Computed values

1. alumotantite (aluminum tantalate) (AlTaO4): r²SCAN, quasi-harmonic to first order, at constant pressure, with the electrons' part, if any heat capacity at constant pressure at 300 K (r2SCAN) 105.0 J/(mol K); vs lab value: AlTaO4 (C2/m): heat capacity = 97.08 J/(mol K) (polycrystal, 273 K, DSC)
2. BiMg23La6 (space group #225): r²SCAN, quasi-harmonic to first order, at constant pressure, with the electrons' part, if any heat capacity at constant pressure at 300 K (r2SCAN) 735 J/(mol K)
3. In2Ba3O6 (space group #139): r²SCAN, quasi-harmonic to first order, at constant pressure, with the electrons' part, if any heat capacity at constant pressure at 300 K (r2SCAN) 245 J/(mol K)
4. lithium orthozirconate (Li4ZrO4) (space group #63): r²SCAN, quasi-harmonic to first order, at constant pressure, with the electrons' part, if any heat capacity at constant pressure at 300 K (r2SCAN) 167.4 J/(mol K)
5. BeSiO3 (space group #72): r²SCAN, quasi-harmonic to first order, at constant pressure, with the electrons' part, if any heat capacity at constant pressure at 300 K (r2SCAN) 71.5 J/(mol K)
6. pyroxene-type GaBiO3: r²SCAN, quasi-harmonic to first order, at constant pressure, with the electrons' part, if any heat capacity at constant pressure at 300 K (r2SCAN) 100.0 J/(mol K)
7. ordered Ge0.5Si0.5O2 (space group #82): r²SCAN, quasi-harmonic to first order, at constant pressure, with the electrons' part, if any heat capacity at constant pressure at 300 K (r2SCAN) 48.3 J/(mol K)
8. Mg2GeO4 (space group Fd-3m): r²SCAN, quasi-harmonic to first order, at constant pressure, with the electrons' part, if any heat capacity at constant pressure at 300 K (r2SCAN) 124.6 J/(mol K)